Task: estimate the DFT-r2SCAN result for SrPd2P2 (I4/mmm, no. 139).
Answer: phonon-induced electrical resistivity parallel to the basal plane at room temperature 36.40 micro-ohm cm, c-axis resistivity due to electron-phonon scattering at room temperature 13.84 micro-ohm cm, electron-phonon coupling parameter 0.527 and mean free path of electrons at room temperature 6.514 nm
In experiments on SrPd2P2 (I4/mmm), the electron–phonon coupling constant is 0.42 (single crystal, by McMillan's formula).

Task: estimate the DFT-r2SCAN result for La3SeS2 (P-3m1, no. 164).
Answer: phonon-induced electrical resistivity parallel to the basal plane at room temperature 25.71 micro-ohm cm, c-axis resistivity due to electron-phonon scattering at room temperature 24.57 micro-ohm cm, electron-phonon coupling parameter 0.427 and mean free path of electrons at room temperature 5.932 nm

Task: estimate the DFT-r2SCAN result for Pt5InP (P4/mmm) (remark: doubtful).
Answer: phonon-induced electrical resistivity parallel to the basal plane at room temperature 19.06 micro-ohm cm, c-axis resistivity due to electron-phonon scattering at room temperature 13.56 micro-ohm cm, electron-phonon coupling parameter 0.176 and mean free path of electrons at room temperature 21.47 nm